Computed values

crystal  space group  system  method  remark  result  expt.
Cd₃Mg₂Se₅  I-4m2, No. 119  -  r2SCAN meta-GGA  -  calculated band gap 1.80 eV  -
Ag₂Ca₃Pd  P4/mmm, No. 123  -  r2SCAN meta-GGA  -  field gradient Vzz (Pd) -1.22 ×10²¹ V/m²; field gradient's asymmetry (Pd) 0.00; quadrupole coupling size (Pd) 19.5 MHz; highest NQR line (Pd) 5.86 MHz; field gradient Vzz (Ag) 0.86 ×10²¹ V/m²; field gradient's asymmetry (Ag) 0.00  -
CdIn2S4  Fd-3m  -  GW (G₀W₀@r²SCAN)  -  calculated band gap 2.34 eV  band gap = 2.3 eV (thiospinel, powder, UV-vis/NIR diffuse reflectance)
Sc₃InN (110) on CaP (10-10)  -  -  r²SCAN+rVV10  -  shortest distance across 2.49 Å; interface dipole 0.0345 eV  -
GaN covered by a-Zr₀.₉Be₀.₁O₁.₉  -  -  r²SCAN with hybrid band edges  a learned potential made the glass  hole barrier 1.001 eV  -
Cu2ZnSnSeS3  P1  Mn on Sn's site  r²SCAN with HSE06 band edges  further charges may be stable  transition level above valence band (-1/-2) 1.15 eV; transition level below conduction band (-1/-2) 0.01 eV  -
zinc-blende mercuric telluride  -  -  DFT-LDA  -  formation energy -0.13 eV per atom  formation enthalpy = -33.9 kJ/mol (298 K)
Hf₃NOs₂Re (1 1 0)  Fd-3m, No. 227  -  r2SCAN meta-GGA  -  surface energy 2.83 J/m²  -
CdMgO₂  Cm, No. 8  temperature: 300 K  r2SCAN meta-GGA  -  lattice thermal conductivity (a) 11 W/(m K); lattice thermal conductivity (b) 21 W/(m K); lattice thermal conductivity (c) 13 W/(m K)  -
Al₂GaIn₅N₂P₆  Cm, No. 8  uniaxially strained by -1% along [001]  r2SCAN meta-GGA  -  longest distance from In to its first shell of neighbours 2.566 Å; mean transverse strain 0.305 %  -
Sb (01-12)–1L-SnS₂ interface  -  -  r²SCAN+rVV10  -  unrelaxed work of separation 0.366 J/m²; work function of the contact 4.369 eV  -
Pr2Ni2In  P4/mbm  -  r2SCAN meta-GGA  -  field gradient Vzz (Ni) 5.71 ×10²¹ V/m²; field gradient's asymmetry (Ni) 0.07; quadrupole coupling size (Ni) 22.4 MHz; highest NQR line (Ni) 11.2 MHz; field gradient Vzz (In) 6.32 ×10²¹ V/m²; field gradient's asymmetry (In) 0.00  -
O₈Pa₃Yb  Pm-3m, No. 221  -  r2SCAN meta-GGA  -  calculated whole band gap of the insulating spin 0.94 eV  -
AlAs/GaP0.625Sb0.375 on GaAs(001)  -  -  HSE06+SOC  -  electron barrier from the first layer into the second 0.276 eV; hole barrier from the first layer into the second -0.864 eV; calculated first layer's gap 1.971 eV; calculated second layer's gap 1.383 eV  -
AlGa₇Sb₈  F-43m, No. 216  Si substitutional on Al  r²SCAN+rVV10 with HSE06 band edges  -  transition level above valence band (+1/0) 0.92 eV; transition level below conduction band (+1/0) 0.01 eV  -
F₈InPu₂  Cm, No. 8  -  r2SCAN meta-GGA  -  states at Fermi level with spin-orbit coupling 0.80 per eV per atom  -
4M-yttrium selenide fluoride  -  Y self-interstitial, under the most favorable growth conditions for the defect  r²SCAN with HSE06 band edges  -  formation energy with Fermi level at valence band top (charge -3) 13.48 eV  -
CoNb₄Ru₅  C2/m, No. 12  -  r2SCAN meta-GGA  -  states at the Fermi level per eV per atom of its element (Nb 4d) 0.33; states at the Fermi level per eV per atom of its element (Co 3d) 0.36; states at the Fermi level per eV per atom of its element (Ru 4d) 0.38  -
AgAlO₄Zn₂  I-42m, No. 121  temperature: 300 K  r2SCAN meta-GGA  -  lattice thermal conductivity 4.3 W/(m K); isotopically pure lattice thermal conductivity 4.4 W/(m K); lattice thermal conductivity in 100 nm grains 3.3 W/(m K); lattice thermal diffusivity 1.6 mm²/s; isochoric heat capacity 2.65 MJ/(m³ K); heat capacity weighted anharmonic linewidth percent of frequency 2.4  -
CaPb₂Te₃  I4/mmm, No. 139  -  r2SCAN meta-GGA  -  volume 34.3 Å³ per atom  -
Hf₄S  P2/c, No. 13  -  r2SCAN meta-GGA  -  mean interband ε2 from 800 to 2500 nm 26  -
amorphous Ge48Se32S20  -  -  r²SCAN+rVV10  a learned potential made the glass; this method failed its lab check; its conductivities tend to be low  Allen-Feldman thermal conductivity (600 K) 0.212 W/(m K)  -
KSb  P2₁/c, No. 14  Sn substitutional on Sb, 4e site (0.32, 0.17, 0.62)  HSE06 hybrid DFT  -  transition level above valence band (0/-1) 0.80 eV; transition level below conduction band (0/-1) 0.43 eV  -
BaCaPdSr₂  P4/mmm, No. 123  -  r2SCAN meta-GGA  -  electrons outside the atoms per formula unit 0.14  -